{"formula": "Cu9S5 (R-3m, hexagonal axes, Z = 3, diffraction)", "source": "experimental", "volume of the conventional unit cell": "643.9 Å³, or 15.33 Å³ per atom"}
{"formula": "Ba2BiYO6 (ordered perovskite, Fm-3m, Z = 4)", "source": "experimental", "volume of the conventional unit cell": "629 Å³, or 15.73 Å³ per atom"}
{"formula": "Fe3PO7 (R3m, hexagonal axes, Z = 3, diffraction)", "source": "experimental", "volume of the conventional unit cell": "381 Å³, or 11.54 Å³ per atom"}
{"formula": "Bi (R-3m, hexagonal axes, 6 atoms per cell, 78 K, diffraction)", "source": "experimental", "volume of the conventional unit cell": "210.4 Å³, or 35.07 Å³ per atom"}
{"formula": "K2Hg3Ge2S8 (C2, 30 atoms per cell, 293 K, diffraction)", "source": "experimental", "volume of the conventional unit cell": "772.7 Å³, or 25.76 Å³ per atom"}
{"formula": "CsSnCl3 (Pm-3m, Z = 1, powder XRD)", "source": "experimental", "volume of the conventional unit cell": "174.6 Å³, or 34.92 Å³ per atom"}
{"formula": "Rb2SbBr6 (I41/amd, 72 atoms per cell, diffraction)", "source": "experimental", "volume of the conventional unit cell": "2487 Å³, or 34.54 Å³ per atom"}
{"formula": "Cu4InYb (AuBe5 type, F-43m, Z = 4, neutron powder diffraction)", "source": "experimental", "volume of the conventional unit cell": "366.7 Å³, or 15.28 Å³ per atom"}
{"formula": "ZnH2O2 (P212121, 20 atoms per cell, diffraction)", "source": "experimental", "volume of the conventional unit cell": "213.7 Å³, or 10.69 Å³ per atom"}
{"formula": "H9C6SNO3 (Pna21, 80 atoms per cell, 173 K, diffraction)", "source": "experimental", "volume of the conventional unit cell": "763 Å³, or 9.54 Å³ per atom"}
{"formula": "NaI (NaCl structure, Fm-3m, Z = 4)", "source": "experimental", "volume of the conventional unit cell": "269.8 Å³, or 33.73 Å³ per atom"}
{"formula": "Hf4N3 (rhombohedral, R-3m, hexagonal axes, 21 atoms per cell)", "source": "experimental", "volume of the conventional unit cell": "278.8 Å³, or 13.27 Å³ per atom"}
{"formula": "KNa2 (MgZn2 type (C14), P63/mmc, 12 atoms per cell)", "source": "experimental", "volume of the conventional unit cell": "594.5 Å³, or 49.54 Å³ per atom"}
{"formula": "YZnAsO (P4/nmm, 8 atoms per cell, powder)", "source": "experimental", "volume of the conventional unit cell": "137.5 Å³, or 17.19 Å³ per atom"}
{"formula": "YCoGa5 (HoCoGa5 type, P4/mmm, 7 atoms per cell)", "source": "experimental", "volume of the conventional unit cell": "121.1 Å³, or 17.30 Å³ per atom"}
{"formula": "NbAs (I41md, Z = 4, single crystal, 295 K, single-crystal X-ray diffraction)", "source": "experimental", "volume of the conventional unit cell": "138.9 Å³, or 17.37 Å³ per atom"}